DFT results

DFT-r2SCAN predicts that monoclinic CuAlSn2 intermetallic (space group C2) has a mean atomic volume of 24.4 Å^3/atom.

DFT-r2SCAN predicts that orthorhombic MnIr2 intermetallic (space group Cmcm) has a mean atomic volume of 13.8 Å^3/atom.

DFT-r2SCAN gives rhombohedral Ca2Mg3Cu intermetallic (space group R-3m) a mean atomic volume of 25.1 Å^3/atom.

In experiments on Ca2SnO4 (Pbam), the volume is 13.02 Å³/atom (diffraction). vdW-DF3-opt1 gives orthorhombic dicalcium stannate (space group Pbam) a mean atomic volume of 13.0 Å^3/atom.

rigid-ion Morse (force field) predicts that ilmenite magnesium metastannate has a mean atomic volume of 11.5 Å^3/atom.

r2SCAN+rVV10 gives monoclinic C17H16O (space group P21) a mean atomic volume of 8.5 Å^3/atom.

LDA+U predicts that tetragonal Au3PSe4 (space group I-42m) has a mean atomic volume of 23.3 Å^3/atom.

In experiments on ZnS (16-layer polytype, P63mc), the volume is 19.78 Å³/atom (diffraction). DFT-r2SCAN predicts that ZnS (space group P63mc) has a mean atomic volume of 19.6 Å^3/atom.

In the lab, PtS (P42/mmc) shows a volume of 18.36 Å³/atom (diffraction). r2SCAN+rVV10 predicts that tetragonal platinous sulfide has a mean atomic volume of 18.4 Å^3/atom.

As measured, Ba4Fe2I5S4 (I4/m) has a volume of 32.34 Å³/atom (153 K, diffraction). DFT-r2SCAN gives tetragonal Ba4Fe2I5S4 (space group I4/m) a mean atomic volume of 33.4 Å^3/atom.

DFT-r2SCAN predicts that Sc4SiSb (space group P21/m) has a mean atomic volume of 21.7 Å^3/atom.

Measurements on Na3P (P63/mmc) find a volume of 23.32 Å³/atom (165 K, diffraction). SCAN gives hexagonal Na3P (space group P63/mmc) a mean atomic volume of 22.7 Å^3/atom.

DFT-r2SCAN gives rhombohedral potassium gold sulfide KAu3S2 (space group R-3m) a mean atomic volume of 21.6 Å^3/atom.

DFT-r2SCAN gives tetragonal technetium phosphide Tc3P (space group I-42m) a mean atomic volume of 13.6 Å^3/atom.

PET-MAD-S 1.6 (machine-learned potential) gives MgSe (space group I-43m) a mean atomic volume of 33.2 Å^3/atom.

DFT-PBEsol gives layered perovskite Ca3O7Ti2 a mean atomic volume of 11.8 Å^3/atom.

In experiments on GaBr3 (P21/c), the volume is 32.76 Å³/atom (diffraction). rev-vdW-DF2 predicts that monoclinic gallium bromide (space group P21/c) has a mean atomic volume of 32.1 Å^3/atom.

When TiIr (P4/mmm) is measured, the volume is 14.74 Å³/atom (diffraction). DFT-r2SCAN predicts that TiIr (space group Cmcm) has a mean atomic volume of 14.9 Å^3/atom.

r2SCAN+rVV10 gives Cs2NiSe16 (space group P4212) a mean atomic volume of 30.6 Å^3/atom.

DFT-r2SCAN gives La8Sn5P (space group I-4) a mean atomic volume of 32.8 Å^3/atom.

DFT-r2SCAN predicts that orthorhombic magnesium oxide Mg16O15 (space group Pmmm) has a mean atomic volume of 11.0 Å^3/atom.

r2SCAN+rVV10 predicts that cubic As3SbTh3 (space group P213) has a mean atomic volume of 26.2 Å^3/atom.

DFT (LDA) gives cubic magnesium scandium carbide Mg2Sc6C (space group Fm-3m) a mean atomic volume of 20.4 Å^3/atom.

DFT-r2SCAN predicts that orthorhombic Na2S4SbSc (space group Imma) has a mean atomic volume of 21.3 Å^3/atom.